First-principles data

titanium tantalum hydride (TiTaH$_{4}$) [I4$_{1}$/amd, #141] by PBEsol, at 300 K with vibrations => atomic volume at 300 K with phonon contributions (PBEsol) 7.47 Å³/atom
HoAs [Fm-3m] by PBEsol, at 300 K with vibrations => atomic volume at 300 K with phonon contributions (PBEsol) 23.43 Å³/atom; vs lab value: volume = 24.00 Å³/atom (diffraction)
NaB$_{3}$O$_{5}$ [Cc, #9] by PBEsol, at 300 K with vibrations => atomic volume at 300 K with phonon contributions (PBEsol) 11.37 Å³/atom; vs lab value: NaB3O5 (P21/c): volume = 11.12 Å³/atom (diffraction)
zirconium silicide (ZrSi) [Fm$\bar{3}$m, #225] by PBEsol, at 300 K with vibrations => atomic volume at 300 K with phonon contributions (PBEsol) 19.20 Å³/atom; vs lab value: ZrSi (Cmcm): volume = 17.49 Å³/atom (diffraction)
calcium osmium hydride (Ca$_{2}$OsH$_{6}$) [Fm$\bar{3}$m, #225] by PBEsol, at 300 K with vibrations => atomic volume at 300 K with phonon contributions (PBEsol) 10.52 Å³/atom
hafnium nickel antimonide (Hf$_{5}$NiSb$_{3}$) [P6$_{3}$/mcm, #193] by PBEsol, at 300 K with vibrations => atomic volume at 300 K with phonon contributions (PBEsol) 19.70 Å³/atom
lithium barium mercury antimonide (Li$_{2}$BaHgSb$_{2}$) [P3m1, #156] by PBEsol, at 300 K with vibrations => atomic volume at 300 K with phonon contributions (PBEsol) 26.48 Å³/atom
LaTh$_{3}$ intermetallic [Pm$\bar{3}$m, #221] by PBEsol, at 300 K with vibrations => atomic volume at 300 K with phonon contributions (PBEsol) 30.98 Å³/atom
samarium thorium nitride (SmThN$_{2}$) [R$\bar{3}$m, #166] by PBEsol, at 300 K with vibrations => atomic volume at 300 K with phonon contributions (PBEsol) 16.48 Å³/atom
potassium phosphide (K$_{2}$P$_{3}$) [Fmmm, #69] by PBEsol, at 300 K with vibrations => atomic volume at 300 K with phonon contributions (PBEsol) 28.93 Å³/atom
Zr3B4 [Immm] by PBEsol, at 300 K with vibrations => atomic volume at 300 K with phonon contributions (PBEsol) 11.94 Å³/atom
magnesium sulfide (MgS$_{2}$) [Pa$\bar{3}$, #205] by PBEsol, at 300 K with vibrations => atomic volume at 300 K with phonon contributions (PBEsol) 18.86 Å³/atom
AuGa intermetallic [Pnma, #62] by PBEsol, at 300 K with vibrations => atomic volume at 300 K with phonon contributions (PBEsol) 17.66 Å³/atom; vs lab value: volume = 17.14 Å³/atom (diffraction)
ErMgTl [P-62m] by PBEsol, at 300 K with vibrations => atomic volume at 300 K with phonon contributions (PBEsol) 24.50 Å³/atom
thorium bismuth antimonide (Th$_{5}$Bi$_{3}$Sb) [P6$_{3}$/mcm, #193] by PBEsol, at 300 K with vibrations => atomic volume at 300 K with phonon contributions (PBEsol) 29.68 Å³/atom
TaSbAs [C2/m, #12] by PBEsol, at 300 K with vibrations => atomic volume at 300 K with phonon contributions (PBEsol) 20.26 Å³/atom
Ga$_{3}$Al$_{4}$Si$_{3}$As$_{6}$ [R3m, #160] by PBEsol, at 300 K with vibrations => atomic volume at 300 K with phonon contributions (PBEsol) 22.40 Å³/atom
dysprosium copper arsenide (Dy$_{2}$Cu$_{2}$As) [P6$_{3}$/mmc, #194] by PBEsol, at 300 K with vibrations => atomic volume at 300 K with phonon contributions (PBEsol) 20.26 Å³/atom
copper hafnium sulfide (Cu$_{4}$HfS$_{4}$) [P$\bar{4}$3m, #215] by PBEsol, at 300 K with vibrations => atomic volume at 300 K with phonon contributions (PBEsol) 17.90 Å³/atom
praseodymium tungsten carbide (PrW$_{4}$C$_{4}$) [I4/m, #87] by PBEsol, at 300 K with vibrations => atomic volume at 300 K with phonon contributions (PBEsol) 12.85 Å³/atom
DyTl$_{3}$ intermetallic [Pm$\bar{3}$m, #221] by PBEsol, at 300 K with vibrations => atomic volume at 300 K with phonon contributions (PBEsol) 25.86 Å³/atom
vanadium phosphide (V$_{5}$P$_{3}$) [P6$_{3}$/mcm, #193] by PBEsol, at 300 K with vibrations => atomic volume at 300 K with phonon contributions (PBEsol) 12.24 Å³/atom
hafnium zirconium carbide (HfZr$_{4}$C$_{5}$) [I4/m, #87] by PBEsol, at 300 K with vibrations => atomic volume at 300 K with phonon contributions (PBEsol) 12.73 Å³/atom
TlAl$_{2}$AsO$_{6}$ [P312, #149] by PBEsol, at 300 K with vibrations => atomic volume at 300 K with phonon contributions (PBEsol) 14.08 Å³/atom